Computed values

AsIn$_2$LiS$_2$ (No. 119) | r2SCAN | length of lattice vector a 4.142 Å | lattice parameter c 17.19 Å | volumetric mass density 4.231 g cm⁻³ | mean nearest-neighbour (NN) spacing 2.493 Å | average nearest-neighbor distance around Li (CN = 4) 2.444 Å
CrB-type BNb | r²SCAN0 | length of lattice vector a 3.277 Å | b-axis length 8.699 Å | lattice parameter c 3.157 Å [expt.: a = 3.296, b = 8.722, c = 3.165 Å (polycrystal, 295 K, powder X-ray diffraction, on the paper's own axes)]
chalcopyrite AlCuS$_2$ (No. 122), ε$_{biax}$ = +2% in the (110) plane | r2SCAN | length of lattice vector a 5.307 Å | lattice parameter c 10.68 Å | volumetric mass density 3.418 g cm⁻³ | mean nearest-neighbour (NN) spacing 2.283 Å | shortest Cu nearest-neighbour distance 2.321 Å | maximum first-shell bond length around copper 2.337 Å [expt.: unstrained AlCuS2 (chalcopyrite, I-42d): a = 5.312, c = 10.42 Å, density = 3.47 g/cm³]
Cu$_2$HfPdSc$_2$Zn$_3$ (No. 38), ε$_{biax}$ = +1.5% in the (001) plane | r2SCAN | length of lattice vector a 3.452 Å | b-axis length 12.41 Å | lattice parameter c 6.941 Å | volumetric mass density 7.795 g cm⁻³ | mean nearest-neighbour (NN) spacing 2.615 Å | shortest Sc nearest-neighbour distance 2.757 Å
rock-salt ClRb | optB88-vdW | length of lattice vector a 6.557 Å [expt.: a = 6.55 Å]
C$_4$H$_4$N$_8$O$_2$ (No. 14), uniaxial strain ∥ [001]: +1.2% | HSE06+D3 | length of lattice vector a 7.631 Å | b-axis length 6.331 Å | lattice parameter c 7.877 Å | volumetric mass density 1.786 g cm⁻³ | mean nearest-neighbour (NN) spacing 1.167 Å | shortest N nearest-neighbour distance 1.020 Å [expt.: C4H4N8O2 (P21/c): a = 7.581, b = 6.325, c = 7.891 Å (single crystal, 153 K, single-crystal X-ray diffraction, on the paper's own axes)]
AuI (P42/ncm) | optB88-vdW | length of lattice vector a 4.349 Å | lattice parameter c 13.989 Å [expt.: a = 4.36 Å (AuI type, tetragonal)]
AgGeS$_2$Se (No. 12), ε$_{biax}$ = +1.5% in the (001) plane | r²SCAN+D3(BJ) | length of lattice vector a 13.31 Å | b-axis length 3.594 Å | lattice parameter c 9.765 Å | volumetric mass density 4.611 g cm⁻³ | mean nearest-neighbour (NN) spacing 2.309 Å | shortest Ag nearest-neighbour distance 2.494 Å
F$_7$FeK$_2$Mn (No. 74) | PBE+U | length of lattice vector a 7.770 Å | b-axis length 10.93 Å | lattice parameter c 8.168 Å
AuRbS$_2$Zn (No. 12) | r2SCAN | length of lattice vector a 6.075 Å | b-axis length 13.11 Å | lattice parameter c 6.336 Å
θ-Al$_{13}$Fe$_4$ | PBE+D3 | length of lattice vector a 15.278 Å | b-axis length 7.931 Å | lattice parameter c 12.285 Å | β angle 107.69 degrees [expt.: a = 15.495, b = 8.084, c = 12.491 Å (monoclinic, powder XRD, on the paper's own axes)]
As$_4$Cu$_2$Mg$_2$Sr$_3$ (No. 164), magnesium-site indium, In doping level: 25% | r2SCAN | length of lattice vector a 4.352 Å | lattice parameter c 15.93 Å | average distance from the dopant site to its 4 nearest neighbors 2.665 Å | volume change per atom 1.278 %